CuAu14Zn (Amm2) was studied in r2SCAN, where its energy above the convex hull equals 20 meV atom⁻¹, its cohesive energy per atom equals 3.36 eV atom⁻¹, its N(EF) equals 0.26 per eV per atom, its bare Sommerfeld coefficient equals 9.9 mJ/(mol K²), its density equals 17.59 g/cm3 and its DFT+SOC formation energy equals -0.029 eV atom⁻¹.

Within r2SCAN, LiZn13 (Fm-3c) is found to have an energy above the convex hull of 0.0 meV atom⁻¹, a cohesive energy per atom of 1.55 eV atom⁻¹, a N(EF) of 0.10 per eV per atom, a bare Sommerfeld coefficient of 3.4 mJ/(mol K²) and a density of 6.54 g/cm3.

Within r2SCAN, monoclinic RhSTe (P21/c, #14) is found to have an energy above the convex hull of 106 meV atom⁻¹, a cohesive energy per atom of 3.97 eV atom⁻¹, a N(EF) of 0.67 per eV per atom, a bare Sommerfeld coefficient of 4.77 mJ/(mol K²), a density of 7.26 g/cm3 and a DFT+SOC formation energy of -0.409 eV atom⁻¹.

Within PBEsol+DMFT, BaRu2SiP (I4mm) is found to have a Sommerfeld parameter γ of 5.180 mJ/(mol K²).

Within PBEsol+DMFT, tetragonal CaCo2Si2 (I4/mmm, #139) is found to have a Sommerfeld parameter γ of 5.650 mJ/(mol K²).

hexagonal GaTe (P63/mmc) was studied in r²SCAN+rVV10, where its constant-volume heat capacity at 50 K equals 20.8 J/(mol K), its constant-volume heat capacity at 100 K equals 36.0 J/(mol K), its constant-volume heat capacity at 200 K equals 45.4 J/(mol K), its constant-volume heat capacity at 298 K equals 47.8 J/(mol K), its constant-volume heat capacity at 600 K equals 49.4 J/(mol K) and its constant-volume heat capacity at 1000 K equals 49.6 J/(mol K). When GaTe (C2/m) is measured, the heat capacity is 11.816 cal/(mol K) (298 K).

The (100) surface of LaRuNiAs2 (P4/nmm) (6.4 Å film) was studied in PBEsol+DMFT, where its Sommerfeld parameter γ equals 10.080 mJ/(mol K²).

hexagonal CaLa2Ni6 (P6/mmm, #191) was studied in r2SCAN, where its energy above the convex hull equals 45 meV atom⁻¹, its cohesive energy per atom equals 4.40 eV atom⁻¹, its N(EF) equals 0.37 per eV per atom, its bare Sommerfeld coefficient equals 7.74 mJ/(mol K²) and its density equals 6.63 g/cm3.

Within r2SCAN, Ba2Rh4Ge5 (Cmcm) is found to have an energy above the convex hull of 38 meV atom⁻¹, a cohesive energy per atom of 4.82 eV atom⁻¹, a N(EF) of 0.23 per eV per atom, a bare Sommerfeld coefficient of 5.9 mJ/(mol K²) and a density of 7.80 g/cm3.

Within PBEsol+DMFT, monoclinic Ga2Mn2SiY2 (C2/m, #12) is found to have a Sommerfeld parameter γ of 15.183 mJ/(mol K²).

cubic Mg2Si (Fm-3m, #225) was studied in r2SCAN, where its volume V at room temperature equals 21.54 A^3/atom, its mass density at room temperature equals 1.97 g/cm3, its static bulk modulus equals 58 GPa, its inverse compressibility at 0 K equals 57 GPa, its inverse compressibility at room temperature equals 55 GPa and its heat capacity at constant pressure (T = 300 K) equals 68.4 J/(mol K). Experiment gives it a volume of 21.34 Å³/atom (diffraction), a density of 1.99 g/cm³ (300 K), a bulk modulus of 55 GPa and a heat capacity of 67.86 J/(mol K) (C1 type, 298 K).

monoclinic Al3Ca2Pt2 (C2/m, #12) was studied in r2SCAN, where its energy above the convex hull equals 10 meV atom⁻¹, its cohesive energy per atom equals 4.72 eV atom⁻¹, its N(EF) equals 0.32 per eV per atom, its bare Sommerfeld coefficient equals 5.32 mJ/(mol K²), its density equals 6.48 g/cm3 and its DFT+SOC formation energy equals -0.957 eV atom⁻¹.